Computed values

Q: What does r²SCAN+SOC give for Au2GeSb (space group R-3m) (remark: doubtful: it includes the strain energy of another functional's geometry)?
A: The ΔH<sub>f</sub> is 0.07 eV atom⁻¹.

Q: What does LAK give for RbCdYBr5Cl (space group P1)?
A: The theoretical bandgap energy is 4.12 eV.

Q: What does DFT-r2SCAN give for CuReF6 (space group P-1)?
A: The energy above the hull (EAH) is 0.0 meV atom⁻¹, the cohesive energy (E<sub>coh</sub>) is 4.23 eV atom⁻¹, the crystal density is 5.93 g/cc and the spin-orbit-corrected formation energy per atom is -2.133 eV atom⁻¹.

Task: estimate the DFT-r2SCAN result for intermetallic CaYPt<sub>2</sub>In<sub>4</sub> (space group Amm2).
Answer: Re ε<sub>r</sub> at 633 nm wavelength -0.60 and optical dielectric constant (imaginary part, 633 nm) 22

Task: estimate the vdW-DF-cx result for L21 AlCo<sub>2</sub>Ta (-1% biaxial strain in the (110) plane).
Answer: density of electronic states g(E) within roughly 0.2 eV on either side of the Fermi level 0.697 states/eV per atom, average v<sub>F</sub> 2.417 10⁵ m/s, spin polarisation near the Fermi level -1.53 % and maximum spin magnetic moment on a single atom 0.791 Bohr magnetons
Measurements on unstrained AlCo2Ta (Fm-3m) find an ordered moment of 0.75 μB (for Co).

Q: What does DFT-r2SCAN give for Sc3Ni2PdSn3 (space group P-62m)?
A: The volume-normalised absorption cross-section of a small spherical particle in water over 400–700 nm is 13 μm²/μm³ and the volume-normalised absorption cross-section of a small spherical particle in water over 700–1350 nm is 3.9 μm²/μm³.

Q: What does r²SCAN + SOC give for valence-band holes in Tl<sub>2</sub>SrSe<sub>2</sub>O<sub>8</sub> (space group R-3m)?
A: The 600 K Seebeck coefficient when doped to 1e+18 carriers per cubic centimeter is 847 μV K⁻¹, the 600 K Seebeck coefficient when doped to 1e+19 carriers per cubic centimeter is 649 μV K⁻¹, the 600 K Seebeck coefficient when doped to 1e+20 carriers per cubic centimeter is 450 μV K⁻¹ and the 600 K Seebeck coefficient when doped to 1e+21 carriers per cubic centimeter is 252 μV K⁻¹.

Q: What does DFT-r2SCAN give for intermetallic CuAg<sub>2</sub>Au<sub>2</sub>Zn (space group Pmc2<sub>1</sub>)?
A: The reflectance at 450 nm is 56 %, the reflectance at 550 nm is 77 %, the reflectance at 633 nm is 87 % and the reflectance at 650 nm is 88 %.

Q: What does DD-r²SCANH give for lead zirconium oxide (PbZrO<sub>3</sub>) (space group R-3c) (on the lattice of BaZrO3)?
A: The theoretical bandgap energy is 4.31 eV.

Task: estimate the DFT-r2SCAN result for Mn<sub>2</sub>CaSr<sub>3</sub>O<sub>5</sub>S<sub>2</sub> (space group I-4m2).
Answer: rms atomic displacement of strontium per Cartesian direction at 0 K 0.041 Å, rms atomic displacement of calcium per Cartesian direction at 0 K 0.053 Å, rms atomic displacement of manganese per Cartesian direction at 0 K 0.036 Å, rms atomic displacement of oxygen per Cartesian direction at 0 K 0.059 Å and rms atomic displacement of sulfur per Cartesian direction at 0 K 0.056 Å

Task: estimate the DFT-r2SCAN result for intermetallic MgPd<sub>9</sub>Al<sub>2</sub> (space group P4/mmm).
Answer: volume-normalised absorption cross-section of a small spherical particle in water over 400–700 nm 15 μm²/μm³ and volume-normalised absorption cross-section of a small spherical particle in water over 700–1350 nm 5.4 μm²/μm³

Task: estimate the r²SCAN + SOC result for holes in ScAs3S6 (space group P21/m) (remark: The undoped crystal's own electrons and holes change the coefficient by 10 μV/K or more up to 10¹⁸ per cm³ at 600 K and up to 10¹⁹ at 900 K, and the second set's often at heavier doping and lower temperature too. Those values, of which some even have their sign reversed, hang on the gap, and on giving electrons and holes the same relaxation time. r2SCAN usually makes a gap too narrow. HSE06 gives these bands a gap of 1.25 eV).
Answer: 600 K Seebeck coefficient when doped to 1e+18 carriers per cubic centimeter 602 μV K⁻¹, 600 K Seebeck coefficient when doped to 1e+19 carriers per cubic centimeter 422 μV K⁻¹, 600 K Seebeck coefficient when doped to 1e+20 carriers per cubic centimeter 224 μV K⁻¹ and 600 K Seebeck coefficient when doped to 1e+21 carriers per cubic centimeter 29 μV K⁻¹